Calculated properties

| crystal | space group | method | result | measured |
|---|---|---|---|---|
| monoclinic ordered PI0.5Cl3.5 | Cm | r2SCAN+D4 | calculated least direct gap 2.24 eV | - |
| tetragonal KReO4(CO2) | I-4 | hybrid DFT (HSE06) | calculated least direct gap 6.21 eV | - |
| rhombohedral NaNbTe2 | R3m | hybrid DFT (HSE06) | calculated least direct gap 1.19 eV | - |
| Rb2PbHgBr6 | Fm-3m | r2SCAN+rVV10 | calculated least direct gap 2.01 eV | - |
| trigonal LiYP2Se6 | P-31c | hybrid DFT (HSE06) | calculated least direct gap 2.69 eV | - |
| SO3I3Cl | P21 | HSE06+D3 | calculated least direct gap 2.53 eV; density 3.78 g/cm³; energy above competing phases 47 meV/atom | - |
| orthorhombic ordered CsI0.75Cl0.25 | Pmmm | hybrid DFT (HSE06) | calculated least direct gap 4.82 eV | - |
| tetragonal NaAgO | I4/mmm | hybrid DFT (HSE06) | calculated least direct gap 2.61 eV | - |
| rhombohedral Ac2CuFeO6 | R-3 | r2SCAN+U | calculated least direct gap 1.04 eV | - |
| rhombohedral Tl2Hf(BO3)2 | R-3m | hybrid DFT (HSE06) | calculated least direct gap 4.54 eV; density 6.88 g/cm³; energy above competing phases 3 meV/atom | - |
| Tl3OCl | P63/mmc | hybrid DFT (HSE06) | calculated least direct gap 2.16 eV; density 8.08 g/cm³; energy above competing phases 35 meV/atom | - |
| monoclinic mercury diiodide | C2/m | hybrid DFT (HSE06) | calculated least direct gap 2.94 eV | HgI2 (tetragonal (red), P42/nmc): band gap = 2.1 eV (single crystal) |
| monoclinic AlRhV2O8 | Cm | hybrid DFT (HSE06) | calculated least direct gap 2.29 eV | - |
| monoclinic LiPSe2 | Pc | hybrid DFT (HSE06) | calculated least direct gap 1.26 eV | - |
| SiAs | P63/mmc | hybrid DFT (HSE06) | calculated least direct gap 2.30 eV | SiAs (C2/m): band gap = 1.45 eV (powder, diffuse reflectance) |
| nadorite (PbSbO2Cl) | - | hybrid DFT (HSE06) | calculated least direct gap 2.84 eV | - |